Calculated properties

Mg3SbN [Pm-3m], (100) surface, ending in half a plane of MgSb over Mg2N, from the bulk band edges
functional: r²SCAN
surface electron affinity χ: 3.44 eV

ZrTa2W [P4/mmm]
functional: r²SCAN
reflectance at 450 nm: 52 %
reflectance at 550 nm: 55 %
reflectance at 633 nm: 57 %
reflectance at 650 nm: 57 %

K2AgSbS4 [Pnn2], interstitial S, in the growth that favours it most
functional: r²SCAN+rVV10 with HSE06 band edges
remark: further charges may be stable
formation energy at the VBM for charge state +1: 0.65 eV
formation energy at the VBM for charge state 0: 0.99 eV

1T''-niobium(IV) telluride
functional: r²SCAN+rVV10
energy cost of exfoliation per unit area (ΔE_exf): 28.8 meV Å⁻²
E_exf (no vdW term): 10.02 meV Å⁻²

calcium lutetium oxide (CaLu2O4) [Fd-3m]
functional: r²SCANh
atomic volume: 14.9 A^3/atom
experiment: CaLu2O4 (Pnma): volume 13.29 Å³/atom (diffraction)

barium scandium chloride (Ba2ScCl7) [P2_1]
functional: r²SCAN+rVV10
elastic stiffness constant C44: 13.5 GPa
elastic stiffness constant C55: 6.8 GPa
elastic stiffness constant C66: 9.1 GPa
elastic stiffness constant C15: 4.2 GPa
elastic stiffness constant C25: 0.9 GPa
elastic stiffness constant C35: 2.3 GPa

NaMgSbCl6 [P312]
functional: r²SCAN
atomic volume: 25.8 A^3/atom

CrMn6Al5 intermetallic [Cmmm]
functional: r²SCAN
Cr 3d PDOS at EF (states/eV/Cr atom): 0.44
Mn 3d PDOS at EF (states/eV/Mn atom): 0.64
Al 3p PDOS at EF (states/eV/Al atom): 0.19

AlMoO(PO4)2 [P4/ncc]
functional: r²SCAN+U
electron effective mass m*: 6.20 mₑ

strontium phosphide (Sr5P8) [C2/m]
functional: r²SCAN+rVV10
calculated derivative of the smallest direct gap with respect to ln V: 1.42 eV
bulk modulus B: 50.8 GPa

CuGe2Sb2 [P3m1]
functional: r²SCAN+rVV10
magnetic moment per atom: 0.00 μB/atom

cesium hafnium chloride (CsHfCl14) [P1]
functional: r²SCAN+rVV10
Curie point temperature: 0.91 K
MFA critical temperature Tc: 2.3 K
paramagnetic Curie temperature θp: 2.3 K
bandwidth of spin-wave excitations: 2.4 meV

AgGaTeS [Cc]
functional: r²SCAN+rVV10 and r²SCAN
remark: signs depend on the cell's orientation
piezoelectric tensor component e31: 0.08 C/m²
piezoelectric tensor component e32: -0.02 C/m²
piezoelectric tensor component e33: 0.04 C/m²
piezoelectric tensor component e35: 0.11 C/m²

AuAg8 intermetallic [I4/mmm], +1.5% biaxial strain in the (001) plane
functional: LDA
electronic DOS in a window of about ±0.2 eV centered on the Fermi energy: 0.266 states/eV per atom

Ga(SO4)F [C2/c], at 300 K
functional: r²SCAN
Λ_median of heat-carrying phonons: 27 nm
median speed of heat-carrying phonons: 3.3 km s⁻¹
thermal-conductivity-weighted median phonon lifetime: 6.5 ps

CaMg6Zn6 intermetallic [Immm]
functional: r²SCAN
EFG tensor eigenvalue Vzz for Ca: 0.69 ×10²¹ V/m²
quadrupole asymmetry parameter for calcium: 0.53
Ca quadrupolar coupling constant CQ (absolute value): 0.683 MHz
highest ν_NQR(Ca): 0.142 MHz

cesium lithium rhenium chloride (CsLiReCl6) [P312]
functional: r²SCAN+rVV10
magnitude of ms(Re) with SOC: 1.79 μ_B

yttrium niobium rhodium antimonide (YNbRh2Sb2) [Pmn2_1]
functional: HSE06 with spin–orbit coupling
intrinsic Seebeck coefficient at 600 K with DOS scattering: 105 uV/K
intrinsic Seebeck coefficient at 900 K with DOS scattering: 97 uV/K

Ca4SbBr5 [I4_1/amd]
functional: r²SCAN+rVV10
bulk modulus B0: 28 GPa

TiMoSiC3 [P3m1]
functional: MS-B86bl
electronic DOS in a window of about ±0.4 eV centered on the Fermi energy: 0.179 states/eV per atom

Sc12Cu6In [Im-3]
functional: r²SCAN
Sc 3d PDOS at EF (states/eV/Sc atom): 0.51
Cu 3d PDOS at EF (states/eV/Cu atom): 0.069
In 5s PDOS at EF (states/eV/In atom): 0.012
In 5p PDOS at EF (states/eV/In atom): 0.16

La2SiO5 [C2/c], (10-1) surface, ending in half a plane of O over O, from the bulk band edges
functional: HSE06
valence band maximum below the vacuum level: 6.84 eV

C4H8Cl2CuN2O4 [C2/c]
functional: r²SCAN+rVV10
hull distance: 338 meV/atom
atomization energy per atom: 4.14 eV atom⁻¹
volumetric mass density: 2.16 g cm⁻³

titanium nickel germanide (TiNiGe) [Pnma]
functional: r²SCAN
heat of formation: -0.70 eV atom⁻¹